crystal; space group; case; measured; functional; remark; magnetic moment [μB/atom]
MoAgAsS; No. 187; -; -; r²SCAN+rVV10; the magnetic order is undecided; 0.03
TiCoCuGa; No. 216; -; -; DFT-r2SCAN; -; 0.00
NaTl2PuI6; No. 146; -; -; r²SCAN+U; -; 0.50
TaNbO4; No. 12; -; -; DFT-r2SCAN; -; 0.00
MnPd5P; No. 123; constrained to the MnNi5P lattice; unstrained MnPd5P (anti-CeCoIn5-type tetragonal, P4/mmm): saturation moment per atom = 0.5714 μB (powder, 2 K, isothermal magnetization); DFT-r2SCAN; -; 0.62
MnW3Fe2B4; No. 38; -; -; PBEsol+SOC; -; 0.48
AcCrPuO6; No. 163; -; -; DFT-r2SCAN; -; 0.56
AlMo4S8; F-43m; -; -; DFT-r2SCAN; the magnetic order is undecided; 0.08
Zr3Fe2Ge4; No. 12; -; -; DFT-r2SCAN; -; 0.00
V4SnN2Se; P-6m2; -; -; LDA+U; -; 0.31
Ti2GeSi3; Pmma; -; -; DFT-r2SCAN; -; 0.00
Sn4S5; P213; -; -; r²SCAN+rVV10; -; 0.00
FeCo5; No. 65; -; -; PBEsol+SOC; -; 1.78
YCu2Ge2; No. 139; -; -; DFT-r2SCAN; -; 0.00
Ti3VMo; P21/m; -; -; DFT-r2SCAN; -; 0.00
CdCoO2; No. 129; -; -; SOGGA; not the ground state; 0.76
In7GeV8O28; P1; -; -; r²SCAN+U; -; 0.00
TiAu2Al; -; (110) slab, ~9 Å thick, outermost Al replaced by In; -; DFT-PBEsol; -; 0.17
NaCrTiS4; No. 8; -; -; TPSSh; -; 0.43
Cs2AgCaF6; P4/mmm; -; -; DFT-r2SCAN; -; 0.00
LaTa3W3MoS14; No. 176; -; -; r²SCAN+rVV10; -; 0.00
Fe9Ge(010) surface; No. 12; 7.9 Å slab; -; DFT-PBEsol; -; 2.09
Ga2TaSe5; No. 194; -; -; r²SCAN+rVV10; the magnetic order is undecided; 0.03
potassium metaphosphate; No. 57; -; -; r²SCAN+rVV10; -; 0.00